First-principles data

AlBa2F11V2 [P3_2] by hybrid DFT (HSE06) → sizes of the largest moments within atomic spheres (V) 2.23 μB
KHgCoCl5 [C2/c] by hybrid DFT (HSE06) → sizes of the largest moments within atomic spheres (Co) 2.60 μB
AgMgCrF6 [P-31c] by hybrid DFT (HSE06) → sizes of the largest moments within atomic spheres (Cr) 2.44 μB
NiO10Te2V2 [P-1] by hybrid DFT (HSE06) → sizes of the largest moments within atomic spheres (Ni) 1.71 μB
CsHg2I6U [R-3] by hybrid DFT (HSE06) → sizes of the largest moments within atomic spheres (U) 1.40 μB
NbO12P4 [C2/c] by hybrid DFT (HSE06) → sizes of the largest moments within atomic spheres (Nb) 0.49 μB
TiV3Sb2(PO4)6 [P1] by hybrid DFT (HSE06) → sizes of the largest moments within atomic spheres (V) 1.54 μB, sizes of the largest moments within atomic spheres (Ti) 0.71 μB
HgCoPu2O8 [Cmmm] by hybrid DFT (HSE06) → sizes of the largest moments within atomic spheres (Co) 2.55 μB, sizes of the largest moments within atomic spheres (Pu) 1.94 μB, sizes of the largest moments within atomic spheres (O) 0.13 μB
Mg2InWO6 [P1] by hybrid DFT (HSE06) → sizes of the largest moments within atomic spheres (W) 0.40 μB
BaCuCrF7 [C2] by hybrid DFT (HSE06) → sizes of the largest moments within atomic spheres (Cr) 2.39 μB, sizes of the largest moments within atomic spheres (Cu) 0.81 μB
Ruddlesden-Popper BaFe2La2O7 by hybrid DFT (HSE06) → sizes of the largest moments within atomic spheres (Fe) 3.94 μB
CuO4S [C2/c] by hybrid DFT (HSE06) → sizes of the largest moments within atomic spheres (Cu) 0.78 μB [lab value: CuO4S (Pnma): ordered moment 1 μB (for Cu, roughly, by neutron diffraction)]
O2TeV [C2/m] by hybrid DFT (HSE06) → sizes of the largest moments within atomic spheres (V) 0.89 μB
AgO24P6Sn4 [P-1] by hybrid DFT (HSE06) → sizes of the largest moments within atomic spheres (Ag) 0.51 μB, sizes of the largest moments within atomic spheres (O) 0.11 μB
MnFe(PO4)2 [Pmn21] by hybrid DFT (HSE06) → sizes of the largest moments within atomic spheres (Fe) 4.00 μB, sizes of the largest moments within atomic spheres (Mn) 3.29 μB
RbVF4 [C2/c] by hybrid DFT (HSE06) → sizes of the largest moments within atomic spheres (V) 1.52 μB